[LDA] InRu4Nb3 [R-3m], under biaxial strain of +0.75% in the (0001) plane: near-Fermi-level density of states (DOS, window half-width ≈ 0.2 eV) = 1.088 states/eV per atom
[r2SCAN+U shifted to the HSE06 gap] Mg30FeNbO32 [P4/mmm]: static refractive index n(0) = 1.74, optical permittivity ε_opt = 3.03, refractive index at 589 nm = 1.82, birefringence in the long-wavelength limit = 0.013, birefringence Δn at 589 nm = 0.140, E_onset (direct absorption, α = 1/μm) = 2.17 eV
[a dielectric-dependent hybrid+SOC] β-Al0.25In0.25Ga1.5O3/β-Al0.5In0.25Ga1.25O3 on β-In0.25Ga1.75O3(010): conduction band offset of β-Al0.5In0.25Ga1.25O3 with respect to β-Al0.25In0.25Ga1.5O3 = 0.230 eV, calculated energy gap of β-Al0.25In0.25Ga1.5O3 = 4.90 eV, calculated energy gap of β-Al0.5In0.25Ga1.25O3 = 5.07 eV
[r2SCAN+rVV10] PbH4Se [Cmcm]: V_zz(Pb) = 22.1 ×10²¹ V/m², (V_xx − V_yy)/V_zz at the Pb site = 0.59, V_zz(Se) = 5.80 ×10²¹ V/m², (V_xx − V_yy)/V_zz at the Se site = 0.14
[r2SCAN+rVV10 shifted to the HSE06 gap] Al3Te3I [Pnma]: refractive index n_a at 589 nm = 2.80, index of refraction for b-polarized light (589 nm) = 2.82, refractive index n in the crystallographic c direction at λ = 589 nm = 2.72
[HSE06] Ba2P7Cl [P21/m]: volume per atom = 25.9 Å3/atom [measured: volume 25.27 Å³/atom (diffraction)]
[r²SCAN] Zr5TaRh6 [C2/m]: density of states at the Fermi level = 0.45 per eV per atom
[r²SCAN] La2RhGe [P21/m]: interband contribution to ε_2 at 0.5 eV = 23, interband contribution to ε_2 at 0.75 eV = 27, interband contribution to ε_2 at 1 eV = 27, interband contribution to ε_2 at 1.25 eV = 26, interband contribution to ε_2 at 1.5 eV = 21, interband contribution to ε_2 at 2 eV = 17
[r2SCAN shifted to the HSE06 gap] Na2SiN2 [Pbcn]: static refractive index n(0) = 1.85, optical permittivity ε_opt = 3.43, refractive index at 589 nm = 1.89, birefringence in the long-wavelength limit = 0.130, birefringence Δn at 589 nm = 0.136, reciprocal dispersive power = 33
[HSE06] TlLiHPO3 [C2], F_O defect, direct coordinates 0.14 0.19 0.27, Wyckoff symbol 4c: (+/−) thermodynamic transition level above the valence band edge = 3.64 eV, (+/−) thermodynamic transition level below the conduction band edge = 1.50 eV
[PBE0] In2AgLiSe4 [I-4], (100) in-plane biaxial strain of +2%, no out-of-plane cell relaxation: calculated bandgap = 2.34 eV
[PBE0] α-quartz silica [P3221], F_i-F_i associate (remark: the host may rearrange around F_i–F_i(0); F_i can rearrange into a lower defect): pairing energy ((F_i-F_i)⁰ formed from F_i⁰ + F_i⁰, energy cost of separating the pair) = 2.22 eV
[r²SCAN] InCu6Ca12 [Im-3]: σ_abs/V for a small spherical nanoparticle in water at λ = 400–700 nm = 39 μm²/μm³, σ_abs/V for a small spherical nanoparticle in water at λ = 700–1350 nm = 7.2 μm²/μm³
[r²SCAN] Ti2ZnSrO6 [C2/c]: average net Bader charge per Sr atom = 1.66 e, average net Bader charge per Zn atom = 1.34 e, average net Bader charge per Ti atom = 2.27 e, average net Bader charge per O atom = -1.26 e
[r2SCAN+U] WScSr2O6 [P-1]: Néel temperature = 48 K, mean-field ordering temperature = 100 K, Curie–Weiss temperature = -97 K, spin-wave bandwidth = 53 meV, max. magnon speed = 34 km/s, lowest magnon propagation speed = 1.7 km/s
[r²SCAN] C9H18N2O3S [P21]: band gap E_g neglecting spin-orbit coupling (r2SCAN) = 5.16 eV
[r2SCAN+rVV10] YGaPo2 [R-3m]: NN Y–Po separation = 3.17 Å, NN Ga–Po separation = 3.23 Å
[r2SCAN+SOC] In2HfS3 [P21/m], electrons (remark: The undoped crystal's own electrons and holes change the coefficient by 10 μV/K or more up to 10¹⁹ per cm³ at 300 K, up to 10²⁰ at 600 K and up to 10²⁰ at 900 K, and the second set's often at heavier doping and lower temperature too. Those values hang on the gap, and on giving electrons and holes the same relaxation time. r2SCAN usually makes a gap too narrow. HSE06 gives these bands a gap of 0.11 eV): thermoelectric power (TEP) at 300 K with doping of 1e+18 per cubic centimetre = -15 μV/K, thermoelectric power (TEP) at 300 K with doping of 1e+19 per cubic centimetre = -97 μV/K, thermoelectric power (TEP) at 300 K with doping of 1e+20 per cubic centimetre = -97 μV/K, thermoelectric power (TEP) at 300 K with doping of 1e+21 per cubic centimetre = -40 μV/K
[AM05] Sc2Sr3O5S [P4/mmm], under biaxial strain of +0.75% in the (001) plane: strain energy E_s = 1.328 meV atom⁻¹, average in-plane stress (tensile positive) = 1.779 GPa
[r2SCAN+rVV10] Tl3PaSb3S8 [R-3m]: size of the spin moment per protactinium atom with spin-orbit interaction included = 0.67 μB
[r2SCAN with HSE06's shift] a-In0.14Ge0.49Se0.37 (remark: a learned potential made the glass): refractive index at 1550 nm = 4.076
[r2SCAN+rVV10 with HSE06 band edges] 1T-HfSe2 [P-3m1], Hf vacancy: zero-phonon line for hole capture in charge state -1 = 0.65 eV, Franck–Condon shift for hole capture at charge -1 = 0.79 eV, mean phonon energy E_ph for capture of a hole by the -1 charge state = 4 meV, S (Huang–Rhys, lower bound) for h⁺ capture at q = -1 = 202.0, classical hole capture barrier (q = -1) = 0.01 eV
[r2SCAN+U] RuCuAgO4 [Imma]: silver 4d occupation number per atom = 9.7, Ag 4d-band center vs. VBM (occupied states) = -2.20 eV, copper 3d occupation number per atom = 9.3, Cu 3d-band center vs. VBM (occupied states) = -3.87 eV, ruthenium 4d occupation number per atom = 5.6, Ru 4d-band center vs. VBM (occupied states) = -4.36 eV
[r2SCAN+rVV10] PbRb2SeS [P21/m]: effective mass of electrons along the crystallographic b axis = 0.20 m_e, effective mass of electrons at an angle of 17° to [101] = 2.1 m_e, effective mass of electrons at an angle of 15° to [10−1] = 5.4 m_e